CAM-B3LYP gives KIn3P2Te2 (P-4m2, no. 115) a calculated minimum direct band gap of 3.763 eV.
When MgSiN2 (Pna21) is measured, the smallest direct gap is 6.35 eV (film, optical transmittance). HISS gives beta-NaFeO2-type magnesium silicon nitride a calculated minimum direct band gap of 6.954 eV.
In experiments on MoTe2 (P63/mmc), the smallest direct gap is 1.06 eV (roughly, as the A exciton's energy, at an unstated temperature, by spectroscopic ellipsometry, on exfoliated multilayer flakes). evGW0@PBEsol predicts that 2H-molybdenum ditelluride (P6_3/mmc, no. 194) (applied [1-100]–[0001] shear of +3%) has a calculated minimum direct band gap of 1.397 eV.
PBEsol gives Na2InAlSe4 (sodium indium aluminum selenide) (I-4, no. 82) (using the Ag2InAlSe4 cell parameters) a calculated minimum direct band gap of 2.327 eV.
LDA gives a (010) slab of ordered PbS0.75Se0.25 (P2_1/m, no. 11) (4.2 Å thick layer) a calculated minimum direct band gap of 1.673 eV.
HSE06 predicts that MgLa2HfO6 (magnesium lanthanum hafnium oxide) (R3, no. 146) (using the MgY2HfO6 cell parameters) has a calculated minimum direct band gap of 6.463 eV and a median optical transition energy of 10.56 eV.
B3LYP predicts that In2C3N6 (C2/m, no. 12) (uniaxially strained by -3% along [100]) has a calculated minimum direct band gap of 3.397 eV.
Experimentally, unstrained Pb4Ga4GeS12 (tetragonal, P-421c) has a band gap of 2.35 eV (approximate). GW (G0W0 from PBE) predicts that Pb4Ga4GeS12 (P-421c) (+2.4% biaxial strain in the (001) plane) has a calculated minimum direct band gap of 3.154 eV.
PBEsol predicts that Na2SnGeTe4 (Fmm2, no. 42) has a calculated minimum direct band gap of 0.216 eV.
HSE06+D3(BJ) predicts that ordered Cd0.25Hg0.75O (Pm, no. 6) ((010)-plane biaxial strain: -1%) has a calculated minimum direct band gap of 2.262 eV, a strain-induced change in total energy of 1.662 meV atom⁻¹ and an avg. in-plane stress (+ = tension) of -1.803 GPa.
GW (G0W0 from r²SCAN) predicts that Li2ScTlS2Se2 (P1, no. 1) (uniaxially strained by -1.5% along [010]) has a calculated minimum direct band gap of 3.326 eV.
HSE12 gives Ba2HgAsBi (Cmc21) a calculated minimum direct band gap of 0.296 eV.
sX-LDA gives aluminum monosulfide (P6_3/mmc, no. 194) a calculated minimum direct band gap of 2.745 eV.
HISS+SOC predicts that the (10-10) surface of Sr3P2 (P-3m1) (13.2 Å film) has a calculated minimum direct band gap of 0.544 eV.
Experimentally, unstrained YN (Fm-3m) has a smallest direct gap of 1.45 eV (powder, optical absorption edge). QSGW gives rock-salt yttrium nitride (uniaxially strained by +0.75% along [001]) a calculated minimum direct band gap of 1.858 eV.
HSE06 gives HfSTe (R-3m, no. 166) a calculated minimum direct band gap of 1.105 eV.